We ran mBEEF on PdSnF6 (R-3) (+1.5% biaxial strain in the (0001) plane, other dimensions held) and found that its mean density of states in a window of roughly ±0.2 eV centred on EF is 0.744 states/eV per atom, its strain energy per atom is -0.454 meV/atom and its average in-plane stress (tensile positive) is 0.330 GPa.
We ran DFT (r2SCAN) on Dy2Au2Sn (P42/mnm) and found that its modulus of rigidity is 37.8 GPa, its E is 99.2 GPa, its Poisson ratio is 0.31, its mass per unit volume is 12 g/cm3, its incompressibility K is 86.4 GPa and its universal elastic anisotropy index is 0.39.
We ran DFT (r2SCAN) on monoclinic CaPtAl₁₁ (C2/m) and found that its bulk modulus B is 89 GPa.
We ran r2SCAN+rVV10 on barium fluoride (111) covered by cobalt(0001) and found that its interfacial separation is 2.29 angstrom.
When triclinic AgTeS (P1) is calculated with r2SCAN+rVV10, the theoretical E_gap is 0.40 eV.
When rhombohedral MnO₂ (manganese(IV) oxide) (R-3m) is calculated with r2SCAN+U+rVV10, the spontaneous magnetization is 1.12 T.
When MnPdTe2 (R3m) is calculated with r2SCAN+rVV10, the μ_Mn is 4.00 Bohr magnetons and the μ_Pd is -0.11 Bohr magnetons.
We ran r2SCAN+U on Co2P3O10 (C2/c) and found that its 44 component of the elastic stiffness tensor in Voigt notation is 33.4 GPa, its 55 component of the elastic stiffness tensor in Voigt notation is 30.4 GPa, its 66 component of the elastic stiffness tensor in Voigt notation is 25.1 GPa, its 15 component of the elastic stiffness tensor in Voigt notation is -18.9 GPa, its 25 component of the elastic stiffness tensor in Voigt notation is -0.2 GPa and its 35 component of the elastic stiffness tensor in Voigt notation is -13.7 GPa.
When hexagonal Mn₃Ga is calculated with DFT (r2SCAN), the plasma energy is 2.72 eV, the square root of the mean-square Fermi velocity is 2.67 ×10⁵ m/s, the electrical resistivity times electron MFP is 19.2 ×10⁻¹⁶ Ω m², the lowest plasma frequency ωp is 2.59 eV, the maximum Drude plasma frequency is 2.78 eV and the resistivity–mean free path product along the best axis is 18.9 ×10⁻¹⁶ Ω m².
When monoclinic NiSnSbO₆ (C2/c) is calculated with r2SCAN+U, the electron density-of-states effective mass is 7.0 m_e, the effective conduction band density of states (300 K) is 4.7e+20 cm⁻³, the energy separation to the next conduction band of the same spin is 0.00 eV, the hole effective mass is 3.5 m_e, the density-of-states mass md* for holes is 6.5 m_e and the VB effective density of states at 300 K is 4.1e+20 cm⁻³.
We ran r2SCAN+rVV10 on Pm-3m NiAl(111) on Fm-3m Cu(111), fit 3 and found that its work of separation (WoS) is 3.42 J/m², its shortest nearest-neighbour distance across the interface is 2.37 angstrom and its contact potential difference V_CPD is -0.524 eV.
We ran DFT (r2SCAN) on rhombohedral K₃Tl₃ZnF₈ (R-3m) and found that its potassium electric field gradient (Vzz) is 3.08 ×10²¹ V/m², its potassium electric field gradient (EFG) asymmetry parameter is 0.47, its magnitude of the K quadrupole coupling constant is 4.49 MHz, its highest nuclear quadrupole resonance frequency of potassium is 2.32 MHz, its thallium electric field gradient (Vzz) is 11.0 ×10²¹ V/m² and its thallium electric field gradient (EFG) asymmetry parameter is 0.63.
When monoclinic Cu₂AlSeS₂ (Cc) is calculated with DFT (r2SCAN), the DOS at EF is 0.54 per eV per atom.
We ran DFT (r2SCAN) on orthorhombic LiEu₃O₄ (Pnma) and found that its average Bader volume per Li atom is 2.8 Å3, its average Bader volume per Eu atom is 17.1 Å3 and its average Bader volume per O atom is 14.9 Å3.
When free carriers (electrons) in tetragonal Be₂GeSiN₄ (I-4) is calculated with HSE06 + SOC, the peak thermoelectric power factor per relaxation time at 300 K is 6.7 ×10¹⁰ W/(m K² s), the peak thermoelectric power factor per relaxation time at 600 K is 21 ×10¹⁰ W/(m K² s) and the peak thermoelectric power factor per relaxation time at 900 K is 40 ×10¹⁰ W/(m K² s).
We ran r2SCAN+rVV10 on triclinic C₄H₅PO₄S (P-1) and found that its G_VRH is 5.94 GPa, its Young's modulus (Voigt–Reuss–Hill average) is 14.92 GPa and its ν_VRH is 0.255.
When NiAs-type barium monoxide (P6₃/mmc) is calculated with DFT (r2SCAN), the maximum phonon frequency is 432 cm⁻¹, the average phonon wavenumber is 175 cm⁻¹, the Debye temp. (from avg. phonon frequency) is 336 K, the maximum phonon gap is 0 cm⁻¹, the vibrational energy at 0 K is 32.6 meV/atom and the specific isochoric heat capacity cv at T = 298 K is 0.302 J/g·K. Measurements on BaO (rock salt, Fm-3m) find a Debye temperature of 296.4 K (280 K, from elastic constants, Hill average of single-crystal constants).
We ran optB88-vdW on tetragonal Pd₃Au (I4/mmm) (remark: doubtful) and found that its mean density of states in a window of roughly ±0.2 eV centred on EF is 1.669 states/eV per atom and its average electron speed at the Fermi level is 2.281 10⁵ m/s.
When a (010) slab of triclinic SrGeO₃ (strontium metagermanate) (P-1) (terminated by 3 O over 2 Sr, from the bulk band edges) is calculated with DFT (r2SCAN), the surface electron affinity (EA) is 2.00 eV.
We ran DFT (r2SCAN) on monoclinic Sr₃ScAl₂O₈ (C2/c) and found that its opposite-spin valence band edge below the VBM is 0.03 eV and its width of the fully spin-polarized energy window above the CBM is 3.86 eV.
We ran r2SCAN+rVV10 on a-SiMgOxNy (Si:Mg = 60:40, O:N = 56:44) (remark: a learned potential made the glass) and found that its mass density ρm is 2.831 g/cm3, its E is 141.216 GPa, its ⟨CN_cation⟩ is 4.266, its average nearest-neighbor bond length is 1.859 angstrom and its energy of formation is -2.120 eV/atom.
We ran hybrid DFT (HSE06) on tetragonal BeSe (beryllium selenide) (P4₂/mnm) and found that its high-frequency dielectric constant ε∞ is 5.33, its optical index n is 2.31, its birefringence is 0.028, its reflectance in the transparent region below the gap is 0.156 and its electronic polarizability αe is 5.07 Å³ per formula unit. Experiment gives BeSe (F-43m) an electronic permittivity of 6.1.
We ran hybrid DFT (HSE06) on monoclinic Au₂AgCu₂Zn₂ (C2/m) (remark: doubtful: it includes the strain energy of another functional's geometry) and found that its formation enthalpy is -0.11 eV/atom.
We ran hybrid DFT (HSE06) on Mg3Ca (Pm-3m) (on the lattice of Mg3Y) (remark: without LO-TO splitting) and found that its maximum zone-center phonon frequency (no LO-TO splitting) is 245 cm⁻¹.
When Ge migration by the vacancy mechanism in AlN (P63mc) (wurtzite, on Al's site, paired with a vacancy of Al, charge -2) is calculated with hybrid DFT (HSE06), the migration barrier in the (0 0 1) plane is 2.56 eV and the max. ETS over solute jumps is 2.56 eV.
We ran DFT (PBEsol) on ZnSnPAs (R3m) and found that its lowest zone-center optical phonon frequency (negative if imaginary) is 52.63 cm⁻¹.
We ran r2SCAN+U on triclinic Sr₄CoMn₂O₉ (P1) and found that its opposite-spin valence band edge below the VBM is 0.00 eV and its width of the fully spin-polarized energy window above the CBM is 0.00 eV.
We ran r2SCAN+rVV10 on C28H26N4O4 (P-1) and found that its hull distance is 207 meV/atom, its cohesive energy (E_coh) is 5.08 eV/atom and its mass per unit volume is 1.36 g/cm3.
When Lu2Sc3AgSe8 (R3m) is calculated with DFT (PBEsol), the electron band mass is 0.49 m_e.
We ran DFT (r2SCAN) on the (211) surface of cubic CaSiO3 perovskite (Pm-3m) and found that its surface ionization potential is 6.70 eV.
When delafossite RhPdO₂ is calculated with DFT (PBEsol), the lowest zone-center optical phonon frequency (negative if imaginary) is 145.2 cm⁻¹.
When triclinic N (elemental nitrogen) (P-1) (+0.75% uniaxial strain along [010]) is calculated with GAM, the theoretical E_gap is 6.63 eV. Experiment gives N2 (Pa-3) an optical gap of 8.5 eV (film, 6 K, VUV absorption).